Pb3GeSe4 (Pm, #6), ordered P1 structure | HISS | computed electronic band gap: 0.72 eV
CsH2I (Pmmn, #59), under biaxial strain of +0.8% in the (001) plane | DFT (LDA) | computed electronic band gap: 4.51 eV
K3Dy2YO6 (C2/m, #12) | hybrid DFT (HSE06) (remark: 4f levels left out) | computed electronic band gap: 5.56 eV
Gd2W3O12 (Pbcn, #60) | hybrid DFT (HSE06) | computed electronic band gap: 6.19 eV
K2PtSe2 (Immm, #71), strained +1.5% in shear between [100] and [010] | DFT (LDA) | computed electronic band gap: 0.76 eV
WP2 (Immm, #71), fixed TaP2 cell | hybrid DFT (HSE06) | computed electronic band gap: 0.00 eV; vs measured: unstrained WP2 (Cmc21): band gap 0 eV (a metal, no gap)
CsScPo2 (P63/mmc, #194) | hybrid DFT (HSE06) | computed electronic band gap: 1.34 eV
MgFe2Cl8 (C2/m, #12) | hybrid DFT (HSE06) | computed electronic band gap: 3.45 eV
YMg2 (Pnma, #62) | DFT (r2SCAN) | computed electronic band gap: 0.00 eV
ScCu4Cd (F-43m, #216) | r2SCAN-L | computed electronic band gap: 0.00 eV
HfAuIn (Cmcm, #63) | optB86b-vdW | computed electronic band gap: 0.00 eV
Ca3GdTi4O12 (Pm) | hybrid DFT (HSE06) | computed electronic band gap: 0.00 eV
RbLi(BH4)2 (Cmc21, #36) | hybrid DFT (HSE06) | computed electronic band gap: 7.10 eV
WN2 (Fd-3m, #227) | hybrid DFT (HSE06) | computed electronic band gap: 1.43 eV
MgSi(P1−xAsx)2 (x = 0.1165) (I-42d, #122), disordered solid solution | hybrid DFT (HSE06) | computed electronic band gap: 1.94 eV
ZnGe2Se (R3m) | hybrid DFT (HSE06) | computed electronic band gap: 1.09 eV